YGaSi [P3m1] | r2SCAN meta-GGA | energy above hull: 28 meV/atom | cohesive energy: 4.58 eV/atom | states at Fermi level: 0.16 per eV per atom | unenhanced Sommerfeld coefficient: 1.14 mJ/(mol K²) | density: 5.24 g/cm³
clathrate-I Ba₄Cu₃Ge₂₀ | r2SCAN meta-GGA | energy above hull: 0.0 meV/atom | cohesive energy: 3.93 eV/atom | states at Fermi level: 0.31 per eV per atom | unenhanced Sommerfeld coefficient: 19.7 mJ/(mol K²) | density: 5.97 g/cm³
amorphous 68Al₂O₃-32La₂O₃ (mol%) | r2SCAN+rVV10 (remark: a learned potential made the glass) | vibrational entropy at 300 K: 2.15 k_B per atom | zero-point energy: 77.7 meV/atom
CuSn in which cobalt replaces 1 of 10 copper atoms | r2SCAN meta-GGA | volume change on forming from the elements: -5.83 % | heat of formation: -0.0443 eV/atom | energy above competing phases: 0.0036 eV/atom
MnPS₃ [P3̄1m] | r2SCAN+rVV10 | vibrational entropy (50 K): 11.5 J/(mol K) | vibrational entropy (100 K): 39.0 J/(mol K) | vibrational entropy (200 K): 92.0 J/(mol K) | vibrational entropy (298 K): 132.0 J/(mol K) | vibrational entropy (600 K): 212.0 J/(mol K) | vibrational entropy (1000 K): 274.0 J/(mol K)
WB [Cmcm], spin-orbit: if heavy | Eliashberg theory (on r2SCAN's linear response, with PBEsol's spin-orbit correction) | superconducting temperature by isotropic Eliashberg theory: 10.0 K | superconducting temperature by anisotropic Eliashberg theory in r2SCAN, with any correction for spin-orbit coupling: 10.4 K | electron-phonon coupling λ: 0.94 | logarithmic mean energy of the phonons that couple in r2SCAN, with any correction for spin-orbit coupling: 17.4 meV | Sommerfeld coefficient γ in r2SCAN, with any correction for spin-orbit coupling: 3.59 mJ/(mol K²) | London penetration depth without defects: 48 nm; vs experimental value: WB (I41/amd): superconducting temperature 4.3 K (by magnetic measurements), Sommerfeld coefficient 2.12 mJ/(mol K²)
Ba4TeSe3 [Pmmm] | r2SCAN+rVV10 | isochoric heat capacity (50 K): 114.4 J/(mol K) | isochoric heat capacity (100 K): 170.4 J/(mol K) | isochoric heat capacity (200 K): 192.0 J/(mol K) | isochoric heat capacity (298 K): 196.0 J/(mol K) | isochoric heat capacity (600 K): 198.4 J/(mol K) | isochoric heat capacity (1000 K): 199.2 J/(mol K)
CaVSiO5 [P21/c] | harmonic phonons (r2SCAN+U, with PBEsol+U's Born charges) | ratio of the lowest phonon gap's upper edge to its lower (1 if there is no gap) by r2SCAN+U: 1.09 | zero-point energy by r2SCAN+U: 81.9 meV per atom | vibrational entropy at 298 K by r2SCAN+U: 126.4 J/(mol K) | harmonic heat capacity at 298 K by r2SCAN+U: 138.4 J/(mol K)
Nb₃Co₈Zn [R3m] | r2SCAN meta-GGA | energy above hull: 53 meV/atom | cohesive energy: 4.93 eV/atom | states at Fermi level: 1.13 per eV per atom | unenhanced Sommerfeld coefficient: 31.9 mJ/(mol K²) | density: 8.89 g/cm³
Ni₃In [Pm3̄m] | PBEsol+DMFT | electronic heat capacity coefficient γ: 26.240 mJ/(mol K²); vs experimental value: Ni3In (P63/mmc): Sommerfeld coefficient 51.6 mJ/(mol K²) (with the phonons' share taken from Ni₃Sn, at a low temperature, from the heat capacity, on a sintered polycrystal)
La3Rh4Al7 [C2/m] | r2SCAN meta-GGA | energy above hull: 86 meV/atom | cohesive energy: 4.99 eV/atom | states at Fermi level: 0.51 per eV per atom | unenhanced Sommerfeld coefficient: 16.9 mJ/(mol K²) | density: 6.30 g/cm³
HfZrMoPd [F4̄3m] | r2SCAN meta-GGA | energy above hull: 56 meV/atom | cohesive energy: 5.82 eV/atom | states at Fermi level: 0.42 per eV per atom | unenhanced Sommerfeld coefficient: 3.92 mJ/(mol K²) | density: 10.84 g/cm³ | formation energy with spin-orbit coupling: -0.377 eV/atom
Y₆Bi₂SbSe₃ [C2/m] | r2SCAN+rVV10 | energy above hull: 19 meV/atom | cohesive energy: 5.12 eV/atom | states at Fermi level: 0.40 per eV per atom | unenhanced Sommerfeld coefficient: 11.4 mJ/(mol K²) | density: 6.71 g/cm³ | formation energy with spin-orbit coupling: -1.612 eV/atom
NiPt₃Se₄ [Fmmm], in the unit cell of NiPt₃S₄ | PBEsol+DMFT | electronic heat capacity coefficient γ: 1.728 mJ/(mol K²)
Y₅Rh₂Zn [I4/mcm] | r2SCAN meta-GGA | energy above hull: 24 meV/atom | cohesive energy: 4.69 eV/atom | states at Fermi level: 0.69 per eV per atom | unenhanced Sommerfeld coefficient: 13.04 mJ/(mol K²) | density: 6.05 g/cm³
amorphous 67.4ZnO-29ZrO₂-3.6Ga₂O₃ (mol%) | r2SCAN+rVV10 (remark: a learned potential made the glass) | vibrational entropy at 300 K: 2.65 k_B per atom | zero-point energy: 61.3 meV/atom